At the r²SCAN level, SrPd₃Al₅ [Cmcm] shows an energy above hull (E_hull) of 29 meV/atom, a cohesive energy of the solid of 4.28 eV per atom, a total DOS at the Fermi energy of 0.37 per eV per atom, a bare linear specific-heat coefficient γb of 7.83 mJ/(mol K²) and a crystal density of 5.31 g cm⁻³.
At the r²SCAN level, Cu3Au-type VPt₃ shows an equilibrium volume at room temperature of 14.94 Å3/atom, a density at room temperature of 17.67 g cm⁻³, a static bulk modulus of 250 GPa, a 0 K bulk modulus of 247 GPa, a 300 K bulk modulus of 241 GPa and a heat capacity at constant pressure (T = 300 K) of 100.0 J/(mol K). As measured, VPt3 (Pm-3m) has a volume of 14.49 Å³/atom (diffraction).
At the PET-OMAD-S (machine-learned potential) level, GaAl₂As₃ [C222₁] shows a lowest zone-centre optic mode frequency (negative when imaginary) of 69.87 cm^-1, a mean linear expansion coefficient α at room temperature of 4.465 ppm/°C, a thermodynamic Grüneisen parameter γth at room temperature of 0.539, a Cp at room temperature of 135.60 J/(mol K) and an entropy S at T = 298.15 K of 179.94 J/(mol K).
According to r²SCAN, Cu₅Au₆Ga [P2/m] has an energy above hull (E_hull) of 13 meV/atom, a cohesive energy of the solid of 3.64 eV per atom, a total DOS at the Fermi energy of 0.28 per eV per atom, a bare linear specific-heat coefficient γb of 8.0 mJ/(mol K²), a crystal density of 14.67 g cm⁻³ and an energy of formation including the spin-orbit interaction of -0.080 eV per atom.